r2SCAN gives LaErO$_{3}$ in Pnma, No. 62 (at 300 K) a κ$_{lat}$ (a axis) of 2.3 W m-1 K-1, a κ$_{lat}$ (b axis) of 2.3 W m-1 K-1 and a lattice thermal conductivity κ$_{l}$ in the c direction of 2.2 W m-1 K-1.
r2SCAN+rVV10 gives Ca$_{2}$MgAs$_{2}$ in Cmc2$_{1}$, No. 36 a ΔH$_{f}$ of -1.27 eV/atom.
r2SCAN predicts that CuNiO$_{2}$ in C2/m, No. 12 (spins 120° spiral) has a largest atomic spin magnetic moment of 1.554 Bohr magnetons and a total energy relative to the ferromagnetically initialised calculation of 50.70 meV per Ni atom.
r2SCAN predicts that HfTiO4 in I-4m2 has an effective hole mass parallel to the ab plane of 2.9 m_e and a m*$_{h}$,∥c of 3.9 m_e.
r2SCAN+U gives Fr2RbMnO4 in Imm2 a hole mass along the b-axis of 16 m_e, a m*$_{h}$,∥c of 23 m_e and a hole effective mass along a of 26 m_e.
HSE06+SOC gives hole-type charge carriers in indium(I) sulfide (In$_{2}$S) in P31m, No. 157 a peak thermoelectric power factor per relaxation time at 300 K of 14 ×10¹⁰ W/(m K² s), a peak thermoelectric power factor per relaxation time at 600 K of 34 ×10¹⁰ W/(m K² s) and a peak thermoelectric power factor per relaxation time at 900 K of 55 ×10¹⁰ W/(m K² s).
HSE06 gives Ce3ZnAlS7 in P63 a calculated VBM–CBM gap of 3.13 eV.
r2SCAN-L predicts that Be$_{3}$Zn$_{3}$Se$_{5}$Te in P3m1, No. 156 has an electron effective mass m* of 0.19 m_e.
r2SCAN gives CaNi$_{2}$Ga$_{9}$ in P6/mmm, No. 191 a compression modulus of 78 GPa.
r2SCAN+rVV10 predicts that SrLaI$_{2}$Br$_{2}$ in C2/c, No. 15 has a 4d-projected local density of states at the Fermi level per eV per strontium atom of 0.016, a 5d-projected local density of states at the Fermi level per eV per lanthanum atom of 0.29, a 4f-projected local density of states at the Fermi level per eV per lanthanum atom of 0.22, a 5p-projected local density of states at the Fermi level per eV per iodine atom of 0.004 and a 4p-projected local density of states at the Fermi level per eV per bromine atom of 0.003.
In experiments on Yb3SnO (Pm-3m), the volume is 22.63 Å³/atom (diffraction). r2SCAN predicts that inverse perovskite Yb$_{3}$SnO has an atomic volume of 21.6 Å^3/atom.
r2SCAN gives YZr4O9 in P1 an electron effective mass m$_{e}$* (26° off the b-axis) of 2.3 m_e, an electron effective mass at 40° from the c axis of 2.7 m_e and an electron effective mass at 38° from the normal to the ab plane of 5.0 m_e.